Simulation summary

At the vdW-DF-cx level, Ba2IrRhNb2F2 in No. 115 (on the lattice of Ba2IrRhSb2F2) shows a calculated Eg of 0.0 eV. At the DD-r2SCANH level, Mg3CdO4 in No. 65 (at 5 GPa) shows a calculated Eg of 5.4 eV. According to WC, CsCl-type scandium arsenide in No. 221 has a calculated Eg of 0.0 eV. As measured, ScAs (Fm-3m) has a band gap of 0 eV (metallic, no gap). According to r2SCAN+U, Tl3PbCu2F9 in C2 has a calculated Eg of 2.6 eV. At the HSE06 level, Tl3Hg2ZnF9 in No. 164 shows a calculated Eg of 4.2 eV. At the HSE12s level, BaAgI5Br in No. 1 shows a calculated Eg of 0.0 eV. According to HSE06, Sr2HfS4 in No. 55 has a calculated Eg of 2.4 eV. At the HSE06 level, a (10-10) slab of LuIrSn in No. 189 (6.4 Å film) shows a calculated Eg of 0.0 eV.